Computed values

## ordered NaMgGa0.25Al0.75H6 (space group P-31c)
r2SCAN meta-GGA results
bulk modulus B: 32 GPa

## La3CoSn intermetallic (space group Pm-3m)
r2SCAN meta-GGA results
bulk modulus B: 52 GPa

## lanthanum zinc vanadium oxide (La2ZnVO6) (space group P21/c)
r2SCAN+U results
bulk modulus B: 163 GPa

## dysprosium chromium sulfide (Dy3CrS6) (space group Pnnm)
r2SCAN meta-GGA results
bulk modulus B: 93 GPa

## copper gold germanide (Cu15Au4Ge) (space group P4/mmm)
r2SCAN meta-GGA results
bulk modulus B: 158 GPa

## Ba3Ir (space group P63/mcm)
r2SCAN+rVV10 results
bulk modulus B: 9 GPa

## Al1 O6 Sc1 Te1 (space group P-31c)
r2SCAN meta-GGA results
bulk modulus B: 182 GPa

## molybdenum carbide (Mo3C2) (space group R-3c)
r2SCAN meta-GGA results
bulk modulus B: 312 GPa

## As1 P1 S4 Sc6 (space group Pmmm), m/n superlattice, m = 1, n = 1
PET-OMat-S (machine-learned potential) results
bulk modulus B: 94 GPa

## Ca2Zn3Al6 intermetallic (space group P-62m)
r2SCAN meta-GGA results
bulk modulus B: 66 GPa

## Sc5Rh2 intermetallic (space group C2/c)
r2SCAN meta-GGA results
bulk modulus B: 82 GPa

## NbB (niobium monoboride) (space group I41/amd)
r2SCAN meta-GGA results
bulk modulus B: 274 GPa

## Ba1 Cr1 O7 P2 (space group P-1)
r2SCAN+U results
bulk modulus B: 60 GPa

## cesium sodium copper fluoride (CsNa4Cu3F12) (space group Im-3)
r2SCAN meta-GGA results
bulk modulus B: 45 GPa

## L12 AuCu3 (space group Pm-3m)
EAM (force field) results
bulk modulus B: 105 GPa
lab value: bulk modulus 152 GPa

## zircon terbium vanadate
vdW-DF2 results
bulk modulus B: 124 GPa
lab value: bulk modulus 122 GPa (zircon, powder, 300 K, high-pressure synchrotron XRD)